- AlB2-type NbB2: PET-OMAD-S (machine-learned potential) formation energy -0.8 eV per atom [measured: formation enthalpy -251 kJ/mol (298 K)]
- LuVO3 (Pnma), element: V: r2SCAN+U (U by linear response) band gap by r2SCAN with its own U alone 3.79 eV
- RbLiO (Pnma): GGA-PBE density 3.38 g/cm³, energy above competing phases -5 meV/atom, cohesive energy 3.21 eV/atom
- orthorhombic NaCl·H2O (Pmma): HSE theoretical least direct gap 6.63 eV
- monoclinic OsO2F (C2): r2SCAN+rVV10 largest altermagnetic splitting 0.50 eV, mean altermagnetic splitting 0.131 eV, lead of the best altermagnetic order over the best other 42.7 meV per magnetic atom
- trigonal CsSb3Te2 (P-3m1): r2SCAN+rVV10 with independent particles and HSE06's gap electronic permittivity by independent particles 37.28, spread of the onset of absorption between polarisations 0.34 eV, limiting solar efficiency of a film 30 nm thick 14.7 %, absorption coefficient at 589 nm 107.27 per μm
- rock-salt CaS (Fm-3m), at 3 GPa: PET-OMAD-S (machine-learned potential) mean lattice thermal conductivity at 300 K 32.96 W/(m K), mean lattice thermal conductivity at 300 K with a single isotope of each element 35.04 W/(m K)
- wurtzite CdSe (P63mc), at 0.5 GPa: GGA-PBEsol lowest optical phonon at the zone centre (negative if imaginary) 28.12 cm⁻¹, mean lattice thermal conductivity at 300 K 7.050 W/(m K), lattice thermal conductivity across the c axis at 300 K 6.729 W/(m K), lattice thermal conductivity along the c axis at 300 K 7.693 W/(m K), mean lattice thermal conductivity at 300 K with a single isotope of each element 7.256 W/(m K) [measured: CdSe (hexagonal, P63mc): thermal conductivity 6.9 W/(m K) (single crystal, along c, undoped); CdSe (hexagonal, point group 6mm, P63mc) at ambient pressure: thermal conductivity 6.2 W/(m K) (single crystal, in the basal plane, 293 K); CdSe (wurtzite, P63mc) at ambient pressure: thermal conductivity 6.2 W/(m K) (single crystal)]
- orthorhombic rubidium sodium niobium oxide RbNa2Nb3O9 (Pmc21): r2SCAN+rVV10 hydrostatic piezoelectric coefficient 19.3 pC/N, least principal strain coefficient in a field along the polar axis -10.9 pC/N, largest piezoelectric shear coefficient 338.5 pC/N, largest coupling of a shear thickness vibration 85.0 %
- triclinic magnesium indium selenide MgIn2Se4 (P-1): r²SCAN density 4.82 g/cm³, energy above competing phases -20 meV/atom, cohesive energy 3.31 eV/atom
- zinc-blende InP (F-43m): GGA-PBEsol hole mass (harmonic mean over directions) 0.111 m_e, shear modulus (Hill average) 32.27 GPa, Young's modulus (Hill average) 83.45 GPa, elastic constant C11 94.87 GPa, elastic constant C12 53.21 GPa [measured: hole mass 0.4 m_e (298 K), shear modulus 34 GPa, Young's modulus 89 GPa, C11 101.1 GPa, C12 57.6 GPa (cubic ZnS structure)]
- NiSi3P4 (I-42m): r²SCAN density 3.20 g/cm³, energy above competing phases -14 meV/atom, cohesive energy 4.32 eV/atom
- orthorhombic La(OH)3·H2O (Pmn21): r2SCAN+D4 density 3.90 g/cm³
- rhombohedral Rh2Ge3Te3 (R-3): r²SCAN density 7.35 g/cm³, cohesive energy 4.05 eV/atom, states at Fermi level 0.01 per eV per atom
- cubic rubidium lithium lutetium fluoride Rb2LiLuF6 (Fm-3m): PBEsol, harmonic lowest optical phonon at Γ (negative if imaginary) by PBEsol 74 cm⁻¹, highest phonon at Γ without the LO shift by PBEsol 491 cm⁻¹, lowest phonon among the waves that double the cell (negative if imaginary) by PBEsol 42 cm⁻¹, most imaginary phonon (negative, or 0 if there is none) by PBEsol 0 cm⁻¹, top of the phonon spectrum by PBEsol 491 cm⁻¹, mean phonon frequency by PBEsol 198 cm⁻¹
- tetragonal lithium strontium arsenide LiSrAs (P4/nmm): GGA-PBE volume 24 Å³ per atom [measured: LiSrAs (Pnma): volume 23.13 Å³/atom (295 K, diffraction)]
- body-centered cubic Na, relaxed from bcc: PET-OMAD-S (machine-learned potential) volume 36 Å³ per atom [measured: volume 39.49 Å³/atom (293 K, diffraction)]
- trigonal nickel chromium fluoride NiCrF6 (P-31c): r2SCAN+U largest atomic moment 1.77 μB, magnetisation 0.00 T, lead of parallel spins over the best other order -11.6 meV per magnetic atom
- NaLiGeF6 (P321): r2SCANh formation energy -3.0 eV per atom
- Y3O4Br (Cmcm): r2SCAN+rVV10 field gradient Vzz at Br -8.12 10²¹ V/m², asymmetry η of the gradient at Br 0.63, quadrupole resonance frequency of ⁷⁹Br 32.3 MHz, quadrupole coupling of ⁷⁹Br 60.60 MHz
- zinc-blende ZnO, uniaxial strain ε = -2.4% along [110]: r²SCAN volume 12 Å³ per atom [measured: unstrained ZnO (P63mc): volume 11.80 Å³/atom (diffraction)]
- BeZnS2 (P-4m2), -1.2% uniaxial strain along [001]: GGA-PBEsol elastic constant C13 70.60 GPa, elastic constant C33 131.7 GPa, elastic constant C44 61.49 GPa, energy relative to the unstrained cell 0.727 meV/atom, uniaxial stress, positive in tension -1.014 GPa, Poisson's ratio (Hill average) 0.279
- Cs2Zn3N2S (P-1): r²SCAN density 4.27 g/cm³, energy above competing phases 60 meV/atom, cohesive energy 2.71 eV/atom
- monoclinic WRe2Ni2Os intermetallic (P21/m): r²SCAN density 17.87 g/cm³, energy above competing phases 81 meV/atom, cohesive energy 6.75 eV/atom, states at Fermi level 0.70 per eV per atom